crystal & symmetry & case & method & remark & calculated electronic band gap [eV] & lab value \\
\hline
InAl2GaAs2Sb2 & Pm & +1.5% biaxial strain in the (010) plane & HISS+SOC & - & 0.82 & - \\
cubic Rh$_{6}$SnSb & #225 & - & r2SCAN & - & 0.00 & - \\
tetragonal LiAlTe$_{2}$ & #140 & - & B3PW91 & - & 2.33 & - \\
tetragonal AlSb & #136 & -1% uniaxial strain along [110] & SCAN+rVV10 & - & 0.88 & unstrained AlSb (zincblende, F-43m): band gap 1.58 eV (300 K) \\
rhombohedral Ag$_{3}$AsO$_{4}$ & #161 & +0.5% uniaxial strain along [11-20] & optPBE-vdW & doubtful: the gap is so narrow that the bands may be crossed or inverted & 0.14 & unstrained Ag3AsO4 (P-43n): band gap 1.55 eV (powder, diffuse reflectance) \\
La$_{6}$In$_{2}$N & - & (111) slab, about 12 Å thick (on the ordered crystal's own axes), with Ga for the outermost In & HSE06 & - & 0.00 & - \\
tetragonal Ag$_{2}$MgSiSe$_{4}$ & #82 & - & HSE06 & - & 2.20 & - \\
orthorhombic Ti$_{2}$WMoS$_{8}$ & #44 & - & r2SCAN+D3(BJ) & - & 0.00 & - \\
tetragonal AsVO$_{4}$ & #141 & - & DD-PBE0 & - & 2.23 & - \\
Sr3MgN & Pm-3m & - & HSE06 & - & 0.00 & - \\
cubic Y$_{6}$Mg$_{23}$Zn & #225 & - & r2SCAN & - & 0.00 & - \\
monoclinic AgCdGaTe$_{3}$ & #8 & - & G0W0 with spin-orbit coupling & - & 0.73 & - \\